DFT results

crystal & symmetry & case & theory & remark & result & measured \\
\hline
Ac2MgZrO6 & P21/c & - & r²SCAN & - & nearest neighbours (Zr–O) 2.09 Å; nearest neighbours (Mg–O) 2.10 Å; nearest neighbours (Ac–O) 2.51 Å & - \\
MnMg₃Te₄ & Pmn2₁, orthorhombic & - & r2SCAN+rVV10 & - & shear modulus 12.3 GPa; Young's modulus 33.5 GPa; Poisson ratio 0.36; density 4.03 g/cm³; hydrostatic bulk modulus 39.6 GPa; universal anisotropy index 0.18 & - \\
Au4InGeSb2 & Fmmm & - & r²SCAN & - & states at the Fermi level per eV per atom of its element (Sb 5p) 0.65 & - \\
ZrFe4Sb & F-43m & - & r²SCAN & - & volume 14.8 Å³/atom & - \\
C₈H₁₈N₂Se₄ & C2/m, monoclinic & - & r2SCAN+D3(BJ) & - & hole mass (harmonic mean over directions) 2.330 m_e & - \\
Zn₀.₆₂₅Mg₀.₃₇₅S₀.₈₇₅Se₀.₁₂₅/zinc selenide heterojunction, strained to ZnSe (001) & - & - & HSE06 with spin–orbit coupling & - & electron barrier from the first layer into the second -0.252 eV; hole barrier from the first layer into the second -0.720 eV; theoretical first layer's gap 3.295 eV; theoretical second layer's gap 2.323 eV & - \\
Ta3V4Sn & P4/mmm & - & r²SCAN & metallic, and in good metals electrons carry most of the heat & bulk over shear modulus 2.26; longitudinal sound speed 4.94 km/s; transverse sound speed 2.61 km/s; mean sound speed 2.91 km/s; Debye temperature 342 K; minimum lattice thermal conductivity 0.88 W/(m K) & - \\
amorphous Ge₃₈Sb₂₂Te₄₀ & - & - & r2SCAN+rVV10 & a learned potential made the glass & density 5.632 g/cm³; Young's modulus 31.193 GPa; mean coordination 3.053; mean bond length 2.711 Å; formation energy 0.073 eV/atom & - \\
ReYBa₂O₆ & Fm3̄m, cubic & - & r²SCAN & - & volume 14.7 Å³/atom & ReYBa2O6 (P21/c): volume = 14.68 Å³/atom (diffraction) \\
PtSc₂ & P6̄2m, hexagonal & - & r²SCAN & - & volume 20.4 Å³/atom & PtSc2 (Pnma): volume = 20.24 Å³/atom (diffraction) \\
UPaO₄ & P4/mmm, tetragonal & - & r2SCAN+U & - & site moments (Pa) 0.37 μB; site moments (U) 2.16 μB & - \\
SnZr₂Se₆ & P3̄1m, trigonal & - & BEEF-vdW & - & formation energy -0.95 eV/atom & - \\
Al₆Ti₃Zr₂Hf & C2/m, monoclinic & - & HSE & - & density of states within about 0.4 eV of the Fermi level 0.585 states/eV per atom; highest zone-centre vibration of the computed cell 312.1 cm⁻¹; energy of mixing from HfTiAl2 and ZrTiAl2 in the P4/mmm structure 0.199 meV/atom & - \\
Sn₂Ir₂Sm & I4/mmm, tetragonal & - & GGA-PBEsol & - & lowest optical phonon at the zone centre (negative if imaginary) 66.13 cm⁻¹ & - \\
Al₃Co₂ & I4/mmm, tetragonal & at 3 GPa & BLYP & - & theoretical band gap 0.00 eV & - \\
Pd₁₃S₃ & Fd3̄m, cubic & - & r²SCAN & - & reflectance (450 nm) 50 %; reflectance (550 nm) 51 %; reflectance (633 nm) 57 %; reflectance (650 nm) 56 % & - \\
Al₃PdBa & I4mm, tetragonal & - & r²SCAN & - & plasma frequency 4.82 eV; rms Fermi velocity 6.64 ×10⁵ m/s; resistivity times mean free path 14.4 ×10⁻¹⁶ Ω m²; lowest plasma frequency 4.28 eV; highest plasma frequency 5.07 eV; resistivity times mean free path along best axis 12.6 ×10⁻¹⁶ Ω m² & - \\
PuSrN₂ & R3̄m, rhombohedral & - & r²SCAN & - & energy above hull 0.0 meV/atom; cohesive energy 4.98 eV/atom; density 9.04 g/cm³; formation energy with spin-orbit coupling -1.325 eV/atom & - \\
Ag₇Te₅ & C2/m, monoclinic & - & r2SCAN+rVV10 & - & nearest neighbours (Ag–Te) 2.75 Å & - \\
Cd₅S₂SeTe₂ & Cm, monoclinic & (010) facet, 8.7 Å film & DFT-LDA & doubtful: it includes the strain energy of another functional's geometry & surface energy 0.38 J/m2 & - \\
CoFe₂B₂ & Immm, orthorhombic & - & r²SCAN & - & elastic constant (C11) 341 GPa; elastic constant (C12) 211 GPa; elastic constant (C13) 179 GPa; elastic constant (C22) 442 GPa; elastic constant (C23) 105 GPa; elastic constant (C33) 407 GPa & - \\
B3 beryllium monosulfide & - & conduction-band electrons & PBEsol on HSE06 bands & - & drift mobility at 300 K 580 cm²/(V s); weighted mobility at 300 K 430 cm²/(V s); diffusion coefficient at 300 K 15 cm²/s; momentum relaxation time at 300 K 120 fs; acoustic branches share of resistance to nearest 5 percent 20; conductivity mass at 300 K 0.37 m_e & - \\
NiNb3(PO4)6 & P1 & - & HSE & - & sizes of the largest moments within atomic spheres (Ni) 0.97 μB & - \\
ZnAl2SnO6 & R3 & - & r²SCAN & - & lattice constant a 5.023 Å; lattice constant c 13.37 Å; density 5.698 g/cm³; mean distance to the nearest neighbour 1.905 Å & - \\
Al₂Ag₂Sr & P4/nmm, tetragonal & - & r²SCAN & - & resistivity times mean free path along worst axis 23.1 ×10⁻¹⁶ Ω m² & - \\
NpAc₂K₃Se₆ & C2/m, monoclinic & 237Np Mössbauer effect & r2SCAN+rVV10 & - & isomer shift against NpAl2 (Np) 26 mm/s & - \\
InAuPt₂ & I4/mmm, tetragonal & - & r²SCAN & - & states at the Fermi level 0.27 per eV per atom & - \\
C3Ge2Si & Imm2 & - & GGA-PBEsol & - & lowest optical phonon at the zone centre (negative if imaginary) 177.1 cm⁻¹; mean lattice thermal conductivity at 300 K 114.0 W/(m K); mean lattice thermal conductivity at 300 K with a single isotope of each element 142.4 W/(m K) & - \\
VInMgO₄ & P4₁22, tetragonal & at 600 K & r2SCAN+U & - & lattice thermal conductivity (a) 7.8 W/(m K); lattice thermal conductivity (b) 7.8 W/(m K); lattice thermal conductivity (c) 8.3 W/(m K) & - \\
AgZnScSe3 & Cm & - & r2SCAN+D3(BJ) & - & formation energy -0.99 eV/atom & - \\
La₄B₂CI₅ & C2/m, monoclinic & - & r2SCAN+rVV10 & - & mean Bader charge (La) 1.61 e; mean Bader charge (B) -0.75 e; mean Bader charge (C) -1.37 e; mean Bader charge (I) -0.72 e & - \\
Ca3Te2S & P-3m1 & - & r2SCAN+rVV10 & - & vibrational free energy (50 K) 27 meV/atom; vibrational free energy (100 K) 23 meV/atom; vibrational free energy (200 K) 2 meV/atom; vibrational free energy (298 K) -31 meV/atom; vibrational free energy (600 K) -173 meV/atom; vibrational free energy (1000 K) -421 meV/atom & - \\